HSE06 run on Zn2CdTe3 (#44) finished: calculated electronic band gap = 1.90 eV
HSEsol run on Sn2HfS4Se2 (#164) finished: optical absorption threshold at 10 per micron = 2.676 eV, power reflection coefficient at 589 nm = 27.20 %, index of refraction at 589 nm = 3.178, k (589 nm) = 0.084, index of refraction at 193 nm = 2.691, k (193 nm) = 2.058
HSEsol run on LuLa3Se6 (#58) finished: formation enthalpy = -2.27 eV atom⁻¹
r²SCAN+rVV10 shifted to the HSE06 gap run on C16H16I2O14Zn2 (#5) finished: 589 nm refractive index along an indicatrix axis inclined at 15° to a = 1.72, refractive index nb at 589 nm = 1.80, refractive index at 24° from [001] at a wavelength of 589 nm = 1.88
r2SCAN run on Cd5Mg2STe6 (#8) finished: calculated Eg^dir = 1.395 eV
r2SCAN run on AgPd9Zr2 (#123) finished: intensity reflection coefficient at 450 nm = 59 %, intensity reflection coefficient at 550 nm = 65 %, intensity reflection coefficient at 633 nm = 59 %, intensity reflection coefficient at 650 nm = 58 %
r2SCAN run on Rh3PtSn4 (Pm) finished: formation enthalpy = -0.53 eV atom⁻¹
r²SCAN+rVV10 run on In2S3 (#109) finished: K0 = 21 GPa [measured: In2S3 (I41/amd): bulk modulus = 57 GPa (powder, 300 K, synchrotron X-ray diffraction in a diamond anvil cell)]